Computed values

tetragonal osmium(IV) oxide (OsO₂) [P4₂/mnm, #136] by PET-OMAD-S (machine-learned potential) -> lowest optical-branch frequency at the BZ center (negative for an imaginary mode) 154.0 cm⁻¹, mean linear expansion coefficient α at 300 K 2.385 10⁻⁶/K, average Grüneisen parameter at 300 K 0.708, isobaric heat capacity C_p at T = 300 K 54.21 J/(mol K), entropy at 298.15 K 52.65 J/(mol K); vs measured: linear thermal expansion coefficient 2.1 10⁻⁶/K (rutile, in the basal plane, 298 K), heat capacity 57.09 J/(mol K) (tetragonal, 298 K), standard entropy 12.4 cal/(mol K) (298 K)
Li2CoSiO4 [Pc] by PET-OMat, quasi-harmonic to first order, at constant pressure (on a structure that the potential relaxed and DFT didn't) -> C_p at 300 K (MLIP) 144.0 J/(mol K)
hexagonal Cs₂W₃O₁₂Te [P6₃, #173], element: Te by r²SCAN, harmonic, at constant volume -> harmonic heat capacity C_V at 298 K (r2SCAN) 344 J/(mol K)
LaPtSn [P-62m] by a learned potential, harmonic, at constant volume, on a structure that the potential relaxed and DFT didn't -> harmonic heat capacity at 298 K by a learned potential 72.9 J/(mol K)
rhombohedral lutetium oxide fluoride (LuOF) [R-3m, #166] by PBEsol, harmonic -> edge ratio ν_high/ν_low of the lowest-frequency vibrational band gap calculated with PBEsol (1 if no gap opens) 1, zero-point vibrational energy calculated with PBEsol 53.4 meV per atom, S_vib (298 K, PBEsol) 70.8 J/(mol K)
monoclinic PaBa₂TlO₆ [P2₁/c, #14] by PBEsol, harmonic -> edge ratio ν_high/ν_low of the lowest-frequency vibrational band gap calculated with PBEsol (1 if no gap opens) 1.09, zero-point vibrational energy calculated with PBEsol 43.4 meV per atom, S_vib (298 K, PBEsol) 298 J/(mol K), PBEsol harmonic phonon heat capacity C_V at 298 K 218 J/(mol K)
layered lithium cobalt dioxide (LiCoO2) [R-3m, #166], under 5 GPa by DFT-PBEsol -> lowest optical-branch frequency at the BZ center (negative for an imaginary mode) 278.2 cm⁻¹, mean linear expansion coefficient α at 300 K 9.444 10⁻⁶/K, linear thermal expansion coefficient perpendicular to the c axis at 300 K 6.745 10⁻⁶/K, CTE ∥ c at 300 K 14.84 10⁻⁶/K, average Grüneisen parameter at 300 K 1.317, isobaric heat capacity C_p at T = 300 K 70.88 J/(mol K); vs measured: LiCoO2 (R-3m) at ambient pressure: linear thermal expansion coefficient 13 10⁻⁶/K (polycrystal, 95% dense, 323 to 673 K, dilatometry), heat capacity 71.56 J/(mol K) (298.15 K, adiabatic calorimetry)
tetragonal In₂BPSb₂ [I-4m2, #119] by DFT-PBEsol -> lowest optical-branch frequency at the BZ center (negative for an imaginary mode) 29.86 cm⁻¹, isobaric heat capacity C_p at T = 300 K 135.84 J/(mol K)